Tb2S3 (Pnma) / HSE06 (remark: 4f levels left out) / theoretical band gap 1.32 eV
Cd2PbSe3 (Imm2) / TPSS / theoretical band gap 1.68 eV
NTiZr3 (Pm-3m) / r2SCAN / theoretical band gap 0.00 eV
Pb3STe3Zn (R3m), in the Cd3ZnSTe3 lattice / HSE06 (remark: doubtful: a control may not isolate what it is meant to, or may not be quite as described) / theoretical band gap 0.89 eV
BaMo2O16P4 (P21/c) / HSE06 / theoretical band gap 3.30 eV
MgPd3Pt2 (P-3m1) / HSE06 / theoretical band gap 0.00 eV
CuFePd6 (P4/mmm) / r2SCAN / theoretical band gap 0.00 eV
Ga2PSb (I-42d) / GW (G0W0@r2SCAN) / theoretical band gap 1.64 eV
As3Sn2 (R-3m) / optB86b-vdW / theoretical band gap 0.00 eV
CoSe6Ta2 (P-1) / HSE06 / theoretical band gap 0.00 eV
AgInS2 (R-3m) / HSEsol / theoretical band gap 0.81 eV; vs observed: AgInS2 (tetragonal chalcopyrite-type): band gap 1.87 eV
Se2V3 (I4/mmm), in the Nb3Se2 lattice / SCAN+rVV10 / theoretical band gap 0.00 eV
Co2IrSi3 (P4/mmm) / PBEsol+SOC / theoretical band gap 0.00 eV
Ca3O7Ti2 (I4/mmm) / HSE06 / theoretical band gap 3.40 eV; vs observed: Ca3O7Ti2 (Cmc21): band gap 3.94 eV (single crystal, 300 K, optical absorption)
AsGa4NPSb (I-4) / r2SCAN / theoretical band gap 0.30 eV
Cl6Cs2InLi (P-3m1) / LDA / theoretical band gap 3.40 eV
Cd5S4Se (I4/m), start: r²SCAN / GW (G0W0@r2SCAN) / theoretical band gap 1.05 eV
NNi4 (Pm-3m) / r2SCAN / theoretical band gap 0.00 eV
BiRbS4Si (P21/c) / HSE06 / theoretical band gap 2.71 eV
GeO8Ti3 (P2/m) / GW (G0W0@PBE) / theoretical band gap 3.12 eV
S3Y2(010) surface (Pnma), 5.7 Å thick film / HSE06 / theoretical band gap 2.85 eV; vs observed: bulk S3Y2 (monoclinic, P21/m): band gap 2.58 eV
La3Tl3S3TeSe2 (Cm) / DD-RSH-CAM / theoretical band gap 2.56 eV
Cs4O5Te (I4) / HSE06 / theoretical band gap 3.48 eV
Cu3(PO4)2 (P-1) / HSE06 / theoretical band gap 3.75 eV